Simulation summary

We ran r2SCAN with spin–orbit coupling on n-type carriers in fresnoite (Ba2TiSi2O8) and found that its thermoelectric power at 900 K and a carrier density of 1e+18 cm⁻³ is -761 μV K⁻¹, its thermoelectric power at 900 K and a carrier density of 1e+19 cm⁻³ is -562 μV K⁻¹, its thermoelectric power at 900 K and a carrier density of 1e+20 cm⁻³ is -363 μV K⁻¹ and its thermoelectric power at 900 K and a carrier density of 1e+21 cm⁻³ is -159 μV K⁻¹.
When NaBaP3O9 (space group P212121, No. 19) is calculated with r2SCAN, the linear pressure coefficient of Eg is 104 meV/GPa, the calculated volumetric deformation potential of the energy gap is -3.97 eV, the calculated volume deformation potential of the minimum direct band gap is -4.09 eV and the incompressibility K is 38.1 GPa.
We ran r2SCAN on Sr5Zr3F22 (space group P21212) and found that its frequency of the strongest Raman-active phonon is 532 1/cm, its % of total integrated Raman intensity in the dominant peak is 35, its scattering efficiency of the strongest Raman line is 23 ×10⁻⁹ per cm per sr, its total Raman scattering efficiency is 68 ×10⁻⁹ per cm per sr and its mean ε∞ is 2.42.
We ran HSE06 on the (10-10) Ni7Cu2 surface (space group P-62m, No. 189) (11.7 Å film) (remark: doubtful) and found that its work function Φ is 4.2 eV.
We ran PBEsol on the neutral Vac_Pt defect (site 5 of 5) in Hf3FePt12 (space group P4/mmm, No. 123) (32-atom cell) and found that its mean density of states in a window of roughly ±0.4 eV centred on EF is 0.482 states/eV per atom, its spin polarisation near the Fermi level is -25.78 %, its cell spin magnetic moment is 9.31 μB and its largest local magnetic moment (spin contribution) is 3.451 μB.
When KCuTiSe3 (space group P21/m, No. 11) is calculated with r2SCAN, the Se 4p electron count per atom (filled states) is 4.8 and the occupied Se 4p band center relative to the valence band maximum is -3.16 eV.
When FeRuGa6 (space group Pmn21, No. 31) is calculated with B3LYP, the arithmetic mean of the Voigt and Reuss shear moduli is 65.43 GPa, the Hill Young's modulus EH is 161.8 GPa, the highest Γ-point phonon frequency of the simulation cell is 312.8 1/cm, the enthalpy of mixing ΔH_mix from the P42/mnm end members FeGa3 and RuGa3 is 4.621 meV atom⁻¹, the Poisson's ratio (Hill) is 0.236 and the speed of sound (longitudinal, polycrystalline) is 5.244 km/s.
When Sr3Zn2Si2 (space group C2/m, No. 12) is calculated with r2SCAN, the interband ε2 averaged over 800–2500 nm is 16.
When the (010) gamma-copper pyrovanadate surface (O-terminated, with O and Cu2O beneath, from the bulk band edges) is calculated with HSE06, the valence band maximum below the vacuum level is 8.2 eV.
When the hexagonal Pt2Ge(10-11)/hexagonal InGaO3(10-12) interface is calculated with r2SCAN+rVV10, the shortest interfacial contact distance is 1.77 angstrom and the interface dipole barrier is -1.10 eV.
We ran PET-OMAD-S (machine-learned potential) on fergusonite LaNbO4 (space group C2/c) and found that its V/N is 14 Å³ per atom. Experimentally, it has a volume of 13.95 Å³/atom (diffraction).
We ran r2SCAN on Pd16N (space group Im-3m, No. 229) (remark: the magnetic order is undecided) and found that its largest local moment is 0.26 μB, its magnetisation μ0M is 0.13 T, its modulus of the electron spin polarization P(EF) is 44 % and its energy of the lowest non-ferromagnetic order relative to the ferromagnetic state is 2.7 meV per magnetic atom.
When orthorhombic cadmium diphosphide (-1% uniaxial strain along [010]) is calculated with evGW0@r2SCAN, the calculated band gap Eg is 2.2 eV. Experimentally, unstrained CdP2 (P43212) has a band gap of 2.02 eV (single crystal, 293 K).
When Sc2HfAuN (space group P4/mmm, No. 123) is calculated with r2SCAN, the ħω_p is 2.42 eV, the √⟨v_F²⟩ is 3.06 ×10⁵ m/s, the ρ0 × λ is 31.0 ×10⁻¹⁶ Ω m², the lowest plasma frequency ωp is 2.36 eV, the maximum plasma frequency is 2.55 eV and the ρλ along the most favorable axis is 30.9 ×10⁻¹⁶ Ω m².
When the Vac_Ti defect in Ba3SrTi4O12 (space group I4mm, No. 107) is calculated with r2SCAN with HSE06 band edges (remark: further charges may be stable; By its imaginary polar vibration the perfect crystal would distort at 0 K, and these numbers are for the undistorted form), the 300 K emission peak width (FWHM) for capture of a CBM electron by the +1 charge state is 0.79 eV.
We ran PET-OMat-S (machine-learned potential) on Ca6ZrS8 (space group Fm-3m, No. 225) and found that its V/N is 24 Å³ per atom.
We ran optB88-vdW on Heusler TiPd2In (remark: without LO-TO splitting) and found that its ω_max(Γ) is 177 1/cm.
When Nb5Ru6Au (space group Immm, No. 71) is calculated with r2SCAN, the V/N is 16 Å³ per atom.
When p-type carriers in Bi2GeTe4 (space group R-3m, No. 166) is calculated with r2SCAN with spin–orbit coupling (remark: The undoped crystal's own electrons and holes change the coefficient by 10 μV/K or more up to 10¹⁹ per cm³ at 300 K, up to 10²⁰ at 600 K and up to 10²⁰ at 900 K, and the second set's often at heavier doping and lower temperature too. Those values hang on the gap, and on giving electrons and holes the same relaxation time. r2SCAN usually makes a gap too narrow. HSE06 gives these bands a gap of 0.07 eV), the maximum PF/τ at 300 K is 19 ×10¹⁰ W/(m K² s), the maximum PF/τ at 600 K is 48 ×10¹⁰ W/(m K² s) and the maximum PF/τ at 900 K is 73 ×10¹⁰ W/(m K² s).
We ran rVV10 on HfPt2S2Se4 (space group P3m1, No. 156) and found that its min. optical phonon freq. at Γ (imag. as negative) is 22.01 1/cm.
When Sr2Pd3GaSn4 (space group P-4m2) is calculated with r2SCAN, the product of resistivity and electron mean free path along the least favourable axis is 31.3 ×10⁻¹⁶ Ω m².
When MnSb4O6Cl2 (space group P212121, No. 19) is calculated with r2SCAN+U, the O 2p electron count per atom (filled states) is 5.1, the occupied O 2p band center relative to the valence band maximum is -3.61 eV, the Cl 3p electron count per atom (filled states) is 5.6 and the occupied Cl 3p band center relative to the valence band maximum is -2.11 eV.
We ran HSE06 on Sr2AgF6 (space group P-1) and found that its magnitude of the largest Ag magnetic moment within atomic spheres is 0.63 μB.
We ran r2SCAN on CaMg30HfO32 (space group P4/mmm, No. 123) and found that its DOS(EF) (with SOC) is 0.07 per eV per atom and its atomisation energy per atom including spin-orbit effects is 5.24 eV/atom.